With r²SCAN, we obtain for Al₁₆Co₃Zr₄ (#123) a C_abs/V of a small sphere in water (400–700 nm) of 14 μm²/μm³ and a C_abs/V of a small sphere in water (700–1350 nm) of 4.6 μm²/μm³.

Calculations on RhSe₂Y₃ (#71) with r²SCAN yield a DOS at the Fermi level of 0.50 per eV per atom.

Calculations on InNi₂RuSc₄ (#166) with r²SCAN yield a C_abs/V of a small sphere in water (400–700 nm) of 15 μm²/μm³ and a C_abs/V of a small sphere in water (700–1350 nm) of 9.5 μm²/μm³.

Calculations on Au₂Ca₅ (#15) with r²SCAN yield a rigidity modulus of 12.0 GPa, an E-modulus of 31.9 GPa, a Poisson ratio of 0.33, a density of 4.45 g cm⁻³, a bulk modulus under hydrostatic loading of 30.9 GPa and a universal elastic anisotropy (AU) of 1.2.

Calculations on interstitial Pt in amorphous InGaZnO4 (mean over sites) with HSE06 (remark: this method missed its lab check; a learned potential made the glass) yield a vertical level position in the gap measured from EV, charge change +3 to +2 of 2.02 eV, a vertical (Franck–Condon) +3 → +2 transition level below the CBM of 0.67 eV, a vertical level position in the gap measured from EV, charge change +1 to +2 of 0.74 eV, a vertical (Franck–Condon) +1 → +2 transition level below the CBM of 1.95 eV, a vertical level position in the gap measured from EV, charge change 0 to +1 of 0.81 eV and a vertical (Franck–Condon) 0 → +1 transition level below the CBM of 1.88 eV.

With HSE06, we obtain for PbBr2 (P-3m1) a calculated energy band gap of 3.25 eV. In experiments on PbBr2 (Pnma), the optical gap is 3.93 eV (8 K, two-photon excitation spectroscopy).

With r2SCAN + SOC, we obtain for Bi₂O₄Zn (#12) an electrical conductivity per relaxation time σ/τ of the undoped material at 900 K of 3.9e-05 ×10¹⁸ per Ω m s.

Calculations on MoNi₄Rh (#216) with r2SCAN + SOC yield a magnetic polarization J (spin only) of 0.28 T.

Calculations on Hf2V3Mo (R-3m) with r²SCAN yield a mean Bader charge on hafnium atoms of 1.06 e, a mean Bader charge on vanadium atoms of -0.16 e and a mean Bader charge on molybdenum atoms of -1.64 e.

Calculations on ZrIn2 (I41/amd) with PET-OMat-S (machine-learned potential) yield a cell volume per atom of 22.6 Å³/atom.

Calculations on Ge on Sn's site in Sn3GeO8 (Immm) (site 4f at 0.25 0.5 0) with r2SCAN with HSE06 band edges yield a donor level (0/1+) above Ev of 0.52 eV and a donor level (0/1+) below Ec of 2.36 eV.

Calculations on Au₄In₄Sr₃ (#71) with r²SCAN yield a N_4d(EF) of Sr in states/(eV·Sr atom) of 0.38, a N_5d(EF) of Au in states/(eV·Au atom) of 0.050, a N_5s(EF) of In in states/(eV·In atom) of 0.055 and a N_5p(EF) of In in states/(eV·In atom) of 0.38.

With r2SCAN+rVV10, we obtain for CoFeRb₂Se₄ (#70) a number of electrons in occupied 4p states per Se atom of 4.8 and a normalized first moment of the occupied Se 4p projected density of states about EF of -2.53 eV.

With r2SCAN+rVV10 with HSE06 band edges, we obtain for Ge on the Se site in GeSe₃Tl₂ (#2) (most favourable growth environment for this defect, position 2i, (x, y, z) = (0.48, 0.6, 0.74)) (remark: further charges may be stable) an energy of formation for net charge +4 with the electron chemical potential at the VBM of 1.28 eV, an energy of formation for net charge +3 with the electron chemical potential at the VBM of 1.01 eV, an energy of formation for net charge +2 with the electron chemical potential at the VBM of 0.89 eV, an energy of formation for net charge +1 with the electron chemical potential at the VBM of 1.41 eV, an energy of formation for net charge 0 with the electron chemical potential at the VBM of 2.11 eV and an energy of formation for net charge -1 with the electron chemical potential at the VBM of 3.22 eV.

With r2SCAN with HSE06 band edges, we obtain for a F-on-O substitution in O₄Rb₂TbY (#164) (2d site at (1/3, 2/3, 0.91)) (remark: further charges may be stable) a number of unpaired spins in charge state +1 of 0.00 and a number of unpaired spins in charge state 0 of 1.

With r²SCAN, we obtain for parsonsite (O₁₀P₂Pb₂U) an energy spacing of the two uppermost valence bands of 0.11 eV.

With r2SCAN+U, we obtain for Br₆Li₂U (#12) an average second-order on-site IFC of Li atoms of 17 N/m, an average second-order on-site IFC of U atoms of 207 N/m and an average second-order on-site IFC of Br atoms of 53 N/m.

Calculations on CrAu2Ni (I-4m2) (-1.2% uniaxial strain along [110]) with r²SCAN yield a magnetic moment of 0.00 Bohr magnetons per atom.

With r2SCAN+rVV10, we obtain for a neutral vacant Sb site in BaSb₃ (#12) (under Sb-rich conditions, 8j site with fractional coordinates 0.14, 0.22, 0.8) an E_form of 1.11 eV.

With r2SCAN+rVV10, we obtain for CaMoO₄(001)/monoclinic HfZrO₄(001) [ferroelectric hafnia (100)] a separation work of 2.19 J m⁻², a minimum atom–atom distance between film and substrate of 2.21 Å and an interfacial dipole of -0.810 eV.

Calculations on I₂O₁₅S₄ (#1) with r2SCAN+rVV10 yield a stiffness coefficient c45 of 1.0 GPa, a stiffness coefficient c46 of -2.5 GPa and a stiffness coefficient c56 of -0.1 GPa.

Calculations on a complex of a Ge-on-Si substitution and a Ti-on-Si substitution in beta-N₄Si₃ with r²SCAN (remark: Ge_Si–Ti_Si(-3) has rearranged away from the named sites; some electrons of Ge_Si–Ti_Si(-3) may be the host's own) yield a metastable triple acceptor level (3-/2-) above Ev of 4.08 eV.

With r²SCAN, we obtain for Ba₆PtRh₂ (#162) a mean Bader charge on barium atoms of 0.92 e, a mean Bader charge on rhodium atoms of -1.81 e and a mean Bader charge on platinum atoms of -1.77 e.

Calculations on C₇H₁₅N₃O₆ (#1) with r2SCAN+rVV10 yield an electron effective mass me* at 10° to [011] of 3.1 m₀, a mn* at 26° to the bc-plane normal of 15 m₀ and an electron effective mass me* at 7° to [1−11] of 38 m₀.

With M06-2X, we obtain for N₂OTi₂ (#139) a calculated lowest direct bandgap of 5.038 eV.

Calculations on a P-on-Si substitution (site 7 of 7) in Ge₂Si₇Sn₃ (#156) (sublattice concentration 1/21) with HSE06 (remark: doubtful: it includes the strain energy of another functional's geometry) yield a ΔE_sub of 0.19 eV.

With r²SCAN, we obtain for Ca₂Ga₂Sr (#127) a main component Vzz of the EFG tensor at Sr of 5.51 ×10²¹ V/m², an asymmetry parameter of the electric field gradient at Sr of 0.00, an absolute value of eQV_zz/h at the strontium nucleus of 40.6 MHz, a highest Sr NQR frequency of 6.77 MHz, a main component Vzz of the EFG tensor at Ca of 2.26 ×10²¹ V/m² and an asymmetry parameter of the electric field gradient at Ca of 0.31.

Calculations on Y2Pt9Ga (P4/mmm) with r²SCAN yield a cell volume per atom of 16.4 Å³/atom.

Calculations on Pd₃Te (#225) with r²SCAN (remark: metallic, and in good metals electrons carry most of the heat) yield a ratio of bulk modulus to shear modulus of 7.24, a vl of 3.96 km s⁻¹, a sound velocity vT (shear mode) of 1.35 km s⁻¹, an average sound speed v_avg of 1.54 km s⁻¹, a Debye temperature θD of 179 K and a minimal lattice thermal conductivity (k_min) of 0.56 W m⁻¹ K⁻¹.

With r2SCAN+U+rVV10, we obtain for H₆MnO₁₆S₄ (#14) a formation energy relative to the convex hull of 0.0 meV atom⁻¹ and a density of 2.53 g cm⁻³.

Calculations on Au₂Br₄CsRb₅ (#12) (ε_biax = -1.5% in the (001) plane) with evGW@r2SCAN yield a calculated energy band gap of 6.02 eV.

Calculations on Fe₂Ge₂Sc (#57) with r²SCAN yield a mean Sc Bader volume of 10.6 Å^3, a mean Fe Bader volume of 13.3 Å^3 and a mean Ge Bader volume of 17.6 Å^3.